The electron affinity is 0.75 eV for phosphorus, 1.26 eV for carbon, 3.06 eV for iodine, 0.11 eV for praseodymium, 1.08 eV for osmium and 1.30 eV for silver.